LiNdO₂ (space group I4̄m2)
functional: r2SCAN meta-GGA
remark: 4f moments left out
magnetization M: 0.0 Bohr magnetons per atom

tetragonal rutile SnO₂, -0.5% strain applied along the [001] axis
functional: DFT (PBEsol)
frequency of the lowest Γ-point optical mode (negative values denote imaginary frequencies): 101.6 cm-1
directionally averaged lattice thermal conductivity κ_L at room temperature: 39.31 W/m·K
in-plane (⊥ c) lattice thermal conductivity at room temperature: 32.60 W/m·K
κ_L along the c axis at room temperature: 52.73 W/m·K
Tr(κ_L)/3 at room temperature with zero isotopic mass variance: 41.50 W/m·K
measured: unstrained SnO2 (P42/mnm): thermal conductivity = 30.3 W/(m K) (ceramic, 311 K, 98% SnO2, bulk density 6.62 g/cm3); unstrained SnO2 (rutile, P42/mnm): thermal conductivity = 55 W/(m K) (in the basal plane); unstrained SnO2 (tetragonal, P42/mnm): thermal conductivity = 51.4 W/(m K) (single crystal, along c, 298 K, laser flash)

TiMoN₂ (space group P6₃/mmc)
functional: r2SCAN meta-GGA
density of electronic states g(E) within roughly 0.2 eV on either side of the Fermi level: 0.595 states/eV per atom

MnFeN₂ (space group I4̄2d)
functional: r2SCAN meta-GGA
maximum local moment m_max: 3.21 μB
μ_0M: 0.27 T
Fermi-level spin polarization magnitude: 100 %

RbAgHfTe₃ (space group P2₁/m)
functional: r2SCAN+rVV10, averaged at 300 K
average hole effective mass: 0.43 mₑ

scheelite-type BaMoO₄ (space group I4₁/a), at 3 GPa
functional: HSE06@PBE
computed minimum direct band gap: 5.871 eV
measured: BaMoO4 (scheelite, I41/a) at ambient pressure: optical gap = 4.5 eV (powder, ball-milled 5 h at 500 rpm, crystallite size 24 nm, UV-Vis absorption)

WNi (space group P4/mmm), (001) plane strained biaxially by -1.6%
functional: DFT (PBEsol)
frequency of the lowest Γ-point optical mode (negative values denote imaginary frequencies): 175.1 cm-1

double perovskite Sr₂InSbO₆, start: r²SCAN
functional: GW (G₀W₀@r2SCAN)
computed energy gap: 4.1 eV
measured: optical gap = 4.0 eV (roughly, leaving aside a weak absorption at lower energies, at room temperature, by diffuse reflectance, on a powder)

MgMn₃N (space group Pm3̄m)
functional: r2SCAN meta-GGA
remark: the magnetic order is undecided
maximum local moment m_max: 3.13 μB
μ_0M: 0.00 T
Fermi-level spin polarization magnitude: 0.0 %
E(lowest non-FM order) − E(FM): -2 meV per magnetic atom

GaBAs₂ (space group P4̄m2)
functional: DFT-LDA
average volume per atom: 17 Å³ per atom

In3P2As (space group P3m1)
functional: DFT (PBEsol)
E_f: -0.2 eV per atom

Ti₄CN₂ (space group I4/mmm), in the Hf₄CN₂ lattice
functional: WC
density of electronic states g(E) within roughly 0.2 eV on either side of the Fermi level: 0.736 states/eV per atom